{"compound": "V2HgO2F8", "space_group": "P-1", "method": "r²SCAN+rVV10", "hole mass (at 15° from a) [m_e]": 2.9, "hole mass (at 13° from b) [m_e]": 6.1, "hole mass (at 3° from the normal to the ab plane) [m_e]": 28}
{"compound": "ordered Rb0.25K0.25Na0.5Br", "space_group": "P2/m", "method": "r²SCAN+rVV10", "quadrupole coupling size (K) [MHz]": 1.50, "highest NQR line (K) [MHz]": 0.759}
{"compound": "Mn3CrO6", "space_group": "R-3", "method": "r²SCAN+U", "energy above hull [meV/atom]": 67, "density [g/cm³]": 5.06}
{"compound": "TiGeSi", "space_group": "C2/c", "method": "r²SCAN", "mean phonon frequency (Ti) [cm-1]": 258, "mean phonon frequency (Ge) [cm-1]": 170, "mean phonon frequency (Si) [cm-1]": 262}
{"compound": "Ca5SrO6", "space_group": "C2/m", "system": "fluorine incorporated on the oxygen sublattice, Wyckoff site 8j, x = 0.24, y = 0.33, z = 0.75, optimal growth conditions for forming the defect", "method": "r²SCAN with HSE06 band edges", "formation energy with Fermi level in mid gap [eV]": -0.79}
{"compound": "GeNTe", "space_group": "C2/m", "system": "(001) slab, terminated by N over N and, on the other side, terminated by Te over Ge", "method": "r²SCAN+rVV10", "mean tensile surface stress averaged over directions [N/m]": -0.6}
{"compound": "Sn2NbTiAs2", "space_group": "P4mm", "method": "HSE", "lowest optical phonon at the zone centre (negative if imaginary) [cm⁻¹]": 48.28}
{"compound": "alpha-MnAs", "space_group": "P63/mmc", "measured": "saturation moment per atom = 1.7 μB (hexagonal NiAs-type, single crystal, 0 K, magnetization)", "method": "optB88-vdW", "net magnetic moment [μB per atom]": 1.44}
{"compound": "ZnBe3Se4", "space_group": "P-43m", "system": "at a pressure of 2.5 GPa", "method": "vdW-DF3-opt1", "remark": "without LO-TO splitting", "highest zone-center phonon frequency [cm⁻¹]": 571}
{"compound": "TlIBr5", "space_group": "P-1", "method": "r²SCAN+rVV10", "electrons per atom (filled shells, Tl 6s)": 1.2, "band centre from the valence band top (filled shells, Tl 6s) [eV]": -6.03, "electrons per atom (filled shells, Tl 6p)": 1.3, "electrons per atom (filled shells, I 5p)": 4.5, "band centre from the valence band top (filled shells, I 5p) [eV]": -2.62, "electrons per atom (filled shells, Br 4p)": 5.2}
{"compound": "Co3FeB2", "space_group": "Fmm2", "method": "WC", "net magnetic moment [μB per atom]": 0.88}
{"compound": "NbHg3F6", "space_group": "P-31m", "method": "r²SCAN+rVV10", "sunlight absorbed by an opaque piece [%]": 35, "width of hyperbolic range [eV]": 3.42, "mean interband ε2 from 800 to 2500 nm": 0.43}
{"compound": "Al4InPt3Sr2", "space_group": "P-4m2", "method": "r²SCAN", "width of hyperbolic range [eV]": 0.00, "mean interband ε2 from 800 to 2500 nm": 33}
{"compound": "Ru2Mn", "space_group": "C2/m", "method": "r²SCAN", "elastic constant (C11) [GPa]": 387, "elastic constant (C12) [GPa]": 117, "elastic constant (C13) [GPa]": 130, "elastic constant (C22) [GPa]": 395, "elastic constant (C23) [GPa]": 124, "elastic constant (C33) [GPa]": 354}
{"compound": "pyrite-type NiS2", "measured": "ordered moment = 1.17 μB (for Ni, 4.2 K, neutron powder diffraction)", "method": "r²SCAN+D3", "spin moment of Ni [μB]": 1.27}
{"compound": "Zn2MgS2Te", "space_group": "Imm2", "method": "r²SCAN", "formation energy [eV per atom]": -0.97}